DFT results

hybrid DFT (HSE06) run on ZrGeSe3S in Cmc2_1 finished: calculated least direct gap = 1.34 eV, calculated band gap with spin-orbit coupling = 1.25 eV
hybrid DFT (HSE06) run on CsBO2 (caesium metaborate) in I4/mcm finished: calculated least direct gap = 6.21 eV
GW (G0W0@r2SCAN) run on Ca3SnH2 in Cmcm finished: calculated least direct gap = 0.87 eV, quasiparticle weight at valence top = 0.74, quasiparticle weight at conduction bottom = 0.74, calculated band gap with spin-orbit coupling = 0.83 eV, calculated least direct gap with spin-orbit coupling = 0.83 eV
hybrid DFT (HSE06) run on NaAlH4 (sodium tetrahydroaluminate) in I4_1/a finished: calculated least direct gap = 5.97 eV, density = 1.31 g/cm³, energy above competing phases = -19 meV/atom; vs lab value: density = 1.27 g/cm³ (powder, over 98% pure)
hybrid DFT (HSE06) run on ScGaTi2Ta2O12 in Cmm2 finished: calculated least direct gap = 3.93 eV
hybrid DFT (HSE06) run on RaYb2F8 in C2/m finished: calculated least direct gap = 6.42 eV
hybrid DFT (HSE06) run on K6SrO4 in P6_3mc finished: calculated least direct gap = 3.35 eV, calculated band gap with spin-orbit coupling = 3.34 eV
DFT (r2SCAN) run on ZnGaAlO4 in Imma finished: calculated least direct gap = 3.98 eV
hybrid DFT (HSE06) run on C14H9N2Cl in P21 finished: calculated least direct gap = 3.38 eV
DFT (r2SCAN) run on Cd2UO5 in C2/c finished: calculated least direct gap = 2.26 eV, calculated band gap with spin-orbit coupling = 1.98 eV
GW (G0W0@r2SCAN) run on Ag3Fe(AsO4)2 in C2/m finished: calculated least direct gap = 2.90 eV, calculated band gap with spin-orbit coupling = 2.86 eV, quasiparticle weight at valence top = 0.73, quasiparticle weight at conduction bottom = 0.62
hybrid DFT (HSE06) run on kesterite Ag2ZnSiS4 finished: calculated least direct gap = 3.02 eV, calculated band gap with spin-orbit coupling = 2.86 eV; vs lab value: Ag2ZnSiS4 (Pc): optical gap = 3.28 eV (at an unstated temperature, by diffuse reflectance spectroscopy); Ag2ZnSiS4 (monoclinic, Pc): band gap = 3.28 eV (direct)